α-zinc phosphide by B3LYP => theoretical Eg^dir 1.53 eV [measured: band gap 1.51 eV (300 K)]